Dy4Te3S4 (C2/m) by r²SCAN → volume 27.7 Å³/atom
Cr2Se2IBr (Ama2) by r2SCAN+rVV10 → volume 24.6 Å³/atom
cobalt(II) orthovanadate (Co3V2O8) (R-3m) by r2SCAN+U → volume 11.0 Å³/atom; vs observed: Co3V2O8 (Cmce): volume = 11.07 Å³/atom (diffraction)
Li5V3O8 (C2) by r2SCAN+U → volume 8.6 Å³/atom
NaCl-type scandium monoselenide by r²SCAN → volume 20.4 Å³/atom; vs observed: volume = 20.09 Å³/atom (diffraction)
rock-salt germanium monoselenide (Fm-3m) by PET-OMat-S (machine-learned potential) → volume 22.8 Å³/atom; vs observed: GeSe (Pnma): volume = 22.57 Å³/atom (diffraction)
PtSiS (Pbca) by r²SCAN → volume 16.6 Å³/atom
cadmium metaarsenate (CdAs2O6) (P-31m), under an applied pressure of 3 GPa by PBEsol → volume 11.0 Å³/atom; vs observed: CdAs2O6 (P-31m) at ambient pressure: volume = 10.91 Å³/atom (293 K, diffraction)
BaNiVS3 (Cmcm), NM calculation by r²SCAN → volume 18.9 Å³/atom
K3CoF6 (C2/m) by r2SCAN+U → volume 16.6 Å³/atom
Ti2TaNbSi2Ge2 (Pmm2), 2 + 2 superlattice by PET-OMat-S (machine-learned potential) → volume 16.1 Å³/atom
wurtzite CdTe (P63mc), at 4.5 GPa by r²SCAN → volume 32.2 Å³/atom; vs observed: CdTe (F-43m) at ambient pressure: volume = 34.01 Å³/atom (diffraction)
PtS (P42/mmc), +3% uniaxial strain along [001] by r²SCAN → volume 18.7 Å³/atom; vs observed: unstrained PtS (P42/mmc): volume = 18.36 Å³/atom (diffraction)
hcp scandium by AM05 → volume 23.9 Å³/atom; vs observed: volume = 24.97 Å³/atom (diffraction)
sinoite (disilicon dinitride oxide) by PET-MAD-S 1.6 (machine-learned potential) → volume 11.9 Å³/atom; vs observed: volume = 11.82 Å³/atom (diffraction)
KLiS (P4/nmm) by PBEsol → volume 21.0 Å³/atom
cubic BAs (F-43m) by PBEsol → volume 13.7 Å³/atom; vs observed: volume = 13.63 Å³/atom (diffraction)
Ta2W3 (R-3m) by r²SCAN → volume 16.6 Å³/atom
K2LaIrO6 (Fm-3m) by r²SCAN → volume 15.4 Å³/atom
NaCaMo2O6 (Pmc21) by r²SCAN → volume 11.5 Å³/atom
HfRh3 (Pm-3m) by PBEsol → volume 14.7 Å³/atom; vs observed: volume = 14.96 Å³/atom (diffraction)
Pt2Si (I4/mmm), at 7.5 GPa by PBEsol → volume 14.8 Å³/atom; vs observed: Pt2Si (I4/mmm) at ambient pressure: volume = 15.49 Å³/atom (diffraction)
scandium oxide chloride (ScOCl) (Pmmn) by vdW-DF3-opt2 → volume 18.4 Å³/atom
GaAlN2 (P4/mmm), -1.5% uniaxial strain along [110] by PBEsol → volume 8.8 Å³/atom